First-principles data

AgPt<sub>6</sub>KB<sub>2</sub> (P6/mmm, #191) | r²SCAN | energy above hull 16 meV/atom | cohesive energy 5.32 eV/atom | states at Fermi level 0.32 per eV per atom | unenhanced Sommerfeld coefficient 7.6 mJ/(mol K²) | density 14.7 g/cm³ | formation energy with spin-orbit coupling -0.267 eV/atom
U2RhC2 (I4/mmm) | r²SCAN | energy above hull 0.0 meV/atom | cohesive energy 6.75 eV/atom | states at Fermi level 0.71 per eV per atom | unenhanced Sommerfeld coefficient 8.40 mJ/(mol K²) | density 13.17 g/cm³ | formation energy with spin-orbit coupling -0.496 eV/atom; vs lab value: Sommerfeld coefficient = 160 mJ/(mol K²) (in the antiferromagnetic state, by specific heat, on a polycrystal)
ZnPt<sub>6</sub>Rh<sub>2</sub> (P4<sub>2</sub>/mnm, #136) | r²SCAN | energy above hull 28 meV/atom | cohesive energy 5.32 eV/atom | states at Fermi level 1.02 per eV per atom | unenhanced Sommerfeld coefficient 21.60 mJ/(mol K²) | density 18.07 g/cm³ | formation energy with spin-orbit coupling -0.151 eV/atom
Al<sub>2</sub>SrH<sub>2</sub> (P-3m1, #164) | r²SCAN | energy above hull 29 meV/atom | cohesive energy 3.10 eV/atom | states at Fermi level 0.05 per eV per atom | unenhanced Sommerfeld coefficient 0.55 mJ/(mol K²) | density 2.82 g/cm³
Zn<sub>3</sub>Ir<sub>2</sub>MgSi<sub>2</sub> (P3m1, #156) | r²SCAN | energy above hull 0.0 meV/atom | cohesive energy 4.23 eV/atom | states at Fermi level 0.16 per eV per atom | unenhanced Sommerfeld coefficient 3.04 mJ/(mol K²) | density 9.11 g/cm³ | formation energy with spin-orbit coupling -0.500 eV/atom
CaLaIrGe2 (C2/m) | r²SCAN | energy above hull 56 meV/atom | cohesive energy 5.00 eV/atom | states at Fermi level 0.48 per eV per atom | unenhanced Sommerfeld coefficient 5.70 mJ/(mol K²) | density 7.53 g/cm³ | formation energy with spin-orbit coupling -0.821 eV/atom
SnPd<sub>9</sub>Ge<sub>2</sub> (P4/mmm, #123) | r²SCAN | energy above hull 63 meV/atom | cohesive energy 4.39 eV/atom | states at Fermi level 0.23 per eV per atom | unenhanced Sommerfeld coefficient 6.6 mJ/(mol K²) | density 11.13 g/cm³ | formation energy with spin-orbit coupling -0.393 eV/atom
Ag<sub>9</sub>Pd<sub>4</sub>Sc<sub>11</sub> (Cmmm, #65) | r²SCAN | energy above hull 33 meV/atom | cohesive energy 4.06 eV/atom | states at Fermi level 0.70 per eV per atom | unenhanced Sommerfeld coefficient 39.4 mJ/(mol K²) | density 6.80 g/cm³
In<sub>4</sub>Pt<sub>3</sub>RhSr<sub>2</sub> (P-4m2, #115) | r²SCAN | energy above hull 29 meV/atom | cohesive energy 4.31 eV/atom | states at Fermi level 0.41 per eV per atom | unenhanced Sommerfeld coefficient 9.6 mJ/(mol K²) | density 9.57 g/cm³ | formation energy with spin-orbit coupling -0.725 eV/atom
Ga<sub>2</sub>Th (I4<sub>1</sub>/amd, #141) | r²SCAN | energy above hull 0.0 meV/atom | cohesive energy 4.61 eV/atom | states at Fermi level 0.13 per eV per atom | unenhanced Sommerfeld coefficient 0.93 mJ/(mol K²) | density 9.27 g/cm³ | formation energy with spin-orbit coupling -0.747 eV/atom; vs lab value: formation enthalpy = -165.3 kJ/mol (298.15 K, high-temperature gallium solution calorimetry)
Ga<sub>2</sub>IrSr (R-3m, #166) | r²SCAN | energy above hull 31 meV/atom | cohesive energy 4.27 eV/atom | states at Fermi level 0.37 per eV per atom | unenhanced Sommerfeld coefficient 3.44 mJ/(mol K²) | density 7.97 g/cm³ | formation energy with spin-orbit coupling -0.611 eV/atom
Rh<sub>5</sub>Ni<sub>4</sub> (I4/mmm, #139) | r²SCAN | energy above hull 35 meV/atom | cohesive energy 5.06 eV/atom | states at Fermi level 1.00 per eV per atom | unenhanced Sommerfeld coefficient 21.15 mJ/(mol K²) | density 10.98 g/cm³
AlAuZr<sub>2</sub> (I4/mmm, #139) | r²SCAN | energy above hull 80 meV/atom | cohesive energy 5.11 eV/atom | states at Fermi level 0.90 per eV per atom | unenhanced Sommerfeld coefficient 8.52 mJ/(mol K²) | density 8.77 g/cm³ | formation energy with spin-orbit coupling -0.533 eV/atom
Mn3Rh4Al (Pmmm) | r²SCAN | energy above hull 0.0 meV/atom | cohesive energy 5.02 eV/atom | states at Fermi level 0.47 per eV per atom | unenhanced Sommerfeld coefficient 8.80 mJ/(mol K²) | density 9.09 g/cm³
In<sub>2</sub>Ti<sub>6</sub>N (I4/mmm, #139) | r²SCAN | energy above hull 38 meV/atom | cohesive energy 4.81 eV/atom | states at Fermi level 0.55 per eV per atom | unenhanced Sommerfeld coefficient 11.70 mJ/(mol K²) | density 6.07 g/cm³
Rh<sub>3</sub>CoSb<sub>4</sub> (Pm, #6) | r²SCAN | energy above hull 67 meV/atom | cohesive energy 4.29 eV/atom | states at Fermi level 0.39 per eV per atom | unenhanced Sommerfeld coefficient 7.36 mJ/(mol K²) | density 9.53 g/cm³ | formation energy with spin-orbit coupling -0.377 eV/atom
WMoC (P21/c) | r²SCAN | energy above hull 44 meV/atom | cohesive energy 7.15 eV/atom | states at Fermi level 0.50 per eV per atom | unenhanced Sommerfeld coefficient 3.51 mJ/(mol K²) | density 13 g/cm³ | formation energy with spin-orbit coupling -0.068 eV/atom
Al<sub>7</sub>Mo<sub>4</sub>Ce<sub>4</sub>C<sub>3</sub> (P-1, #2) | r²SCAN | energy above hull 0.0 meV/atom | cohesive energy 5.23 eV/atom | states at Fermi level 0.76 per eV per atom | unenhanced Sommerfeld coefficient 32.2 mJ/(mol K²) | density 6.24 g/cm³
Bi<sub>4</sub>YS<sub>7</sub> (Cm, #8) | r2SCAN+rVV10 | energy above hull 75 meV/atom | cohesive energy 3.78 eV/atom | states at Fermi level 0.23 per eV per atom | unenhanced Sommerfeld coefficient 6.5 mJ/(mol K²) | density 6.21 g/cm³ | formation energy with spin-orbit coupling -0.708 eV/atom
YLa<sub>3</sub>Ge<sub>2</sub> (Immm, #71) | r²SCAN | energy above hull 62 meV/atom | cohesive energy 4.67 eV/atom | states at Fermi level 0.66 per eV per atom | unenhanced Sommerfeld coefficient 9.42 mJ/(mol K²) | density 6.08 g/cm³
CrRh8 (I4/mmm) | r²SCAN | energy above hull 3 meV/atom | cohesive energy 5.29 eV/atom | states at Fermi level 1.13 per eV per atom | unenhanced Sommerfeld coefficient 24.03 mJ/(mol K²) | density 11.83 g/cm³
PdRhCaAs<sub>2</sub> (I-4m2, #119) | r²SCAN | energy above hull 89 meV/atom | cohesive energy 4.25 eV/atom | states at Fermi level 0.75 per eV per atom | unenhanced Sommerfeld coefficient 8.85 mJ/(mol K²) | density 7.17 g/cm³
AuPd<sub>3</sub>Mg<sub>4</sub> (R-3m, #166) | r²SCAN | energy above hull 4 meV/atom | cohesive energy 3.51 eV/atom | states at Fermi level 0.32 per eV per atom | unenhanced Sommerfeld coefficient 6.00 mJ/(mol K²) | density 7.89 g/cm³ | formation energy with spin-orbit coupling -0.689 eV/atom
Al<sub>3</sub>Cu<sub>2</sub>PdZr<sub>2</sub>Hf (Amm2, #38) | r²SCAN | energy above hull 0.0 meV/atom | cohesive energy 5.09 eV/atom | states at Fermi level 0.41 per eV per atom | unenhanced Sommerfeld coefficient 8.73 mJ/(mol K²) | density 7.44 g/cm³ | formation energy with spin-orbit coupling -0.601 eV/atom